DFT results

Q: What does r2SCAN+U give for Cr5O2(PO4)2 (P-1)?
A: The conduction-band effective mass at 15° from the a axis is 9.0 m_e, the conduction-band effective mass 21° off the ac-plane normal is 21 m_e and the effective mass mn* for electrons 15° away from [11−1] is 37 m_e.

Q: What does r2SCAN+D3(BJ)-ATM give for V2Al3 (P4132)?
A: The N(E) within ~0.4 eV of EF is 0.774 states/eV per atom.

Q: What does PBEsol+DMFT at 600 K with a fixed double counting give for YMgCo2 (P2/m) (double counting: fixed, bands: pbesol, kelvin: 600)?
A: The smaller of the magnetic-ion shares of the valence and conduction band edge states in DMFT, taken as 0 when no gap exists or a wide band sets it is 0.00 %.

Task: estimate the r2SCAN result for Sc2MgGa2 (P4/mbm).
Answer: V/N 19.9 Å³ per atom
In the lab, Sc2MgGa2 (P4/mbm) shows a volume of 20.07 Å³/atom (293 K, diffraction).

Q: What does r2SCAN give for Pm(SO4)F (Pnma)?
A: The electron effective mass for density of states calculations is 2.3 m_e, the effective density of states at the conduction band edge at 300 K is 8.5e+19 cm⁻³, the energy separation to the next conduction band is 0.00 eV, the hole effective mass is 14 m_e, the hole DOS mass mdh is 14 m_e and the 300 K effective density of valence-band states NV is 1.3e+21 cm⁻³.

Q: What does r2SCAN give for VZnAl2 (P4/mmm)?
A: The dNN(V–Al) is 2.71 angstrom and the dNN(Zn–Al) is 2.71 angstrom.

Task: estimate the PBEsol result for potassium oxide (K2O) (Pnma).
Answer: lowest zone-center optical phonon frequency (negative if imaginary) 61.69 cm-1, average ε∞ 3.320 and zero-frequency electronic refractive index (directional average) 1.822

Q: What does r2SCAN give for AgZn5 (Amm2)?
A: The n(Ag 4d) per atom summed over filled states is 9.9, the Ag 4d-band center vs. EF (occupied states) is -5.63 eV, the n(Zn 3d) per atom summed over filled states is 10 and the Zn 3d-band center vs. EF (occupied states) is -7.98 eV.

Task: estimate the r2SCAN+rVV10 result for Ca2GaGeP (P21/m).
Answer: calculated smallest direct band-gap energy Eg,dir 0.72 eV

Q: What does HSE06 give for ZrV(PO4)2 (C2/m)?
A: The electronic part of the relative permittivity (εel) is 3.29, the refraction index is 1.81, the Δn is 0.119, the electronic zero-frequency reflectivity R(0) is 0.084 and the electronic contribution to the polarizability is 14.8 Å³ per formula unit.

Task: estimate the r2SCAN+rVV10 result for TlAlTe2 (C2/m).
Answer: hole effective mass at 4° from [101] 0.55 m_e, b-axis hole mass mh,b 0.57 m_e and hole effective mass at 9° from [10−1] 2.3 m_e

Q: What does r2SCAN+rVV10 give for TlBiSnS3 (P21/m)?
A: The b-axis hole mass mh,b is 0.27 m_e, the m* of holes at 14° from the a-axis is 0.31 m_e and the mh* (14° from c*) is 1.2 m_e.